Calculated properties

hcp Ru(0001) surface (space group P6₃/mmc), terminated by Ru over Ru / r²SCAN / workfunction: 5.01 eV [expt.: work function 5.51 eV ((0001) face)]
Ta₂N(221) surface (space group P4₂/mnm) / r²SCAN / workfunction: 3.67 eV
Ir₂NiF₉(10-10) surface (space group P321), terminated by half a layer of NiF over F / r²SCAN / workfunction: 7.37 eV
Ni₂Pd(10-10) surface (space group P-3m1), film 4.5 angstroms in thickness / r²SCAN / workfunction: 4.70 eV
NiPt₅Ge₃(010) surface (space group Amm2), film 17.3 angstroms in thickness / r²SCAN / workfunction: 5.02 eV
BaGaN (space group C2/m), (001) surface, ending in half a plane of Ba over 2 Ga / r²SCAN / workfunction: 1.83 eV
RhNi₄La(110) surface (space group Cmmm), terminated by Ni over NiRh / r²SCAN / workfunction: 4.93 eV
Be₂PtTa₂(111) surface (space group P4/mbm) / r²SCAN / workfunction: 4.40 eV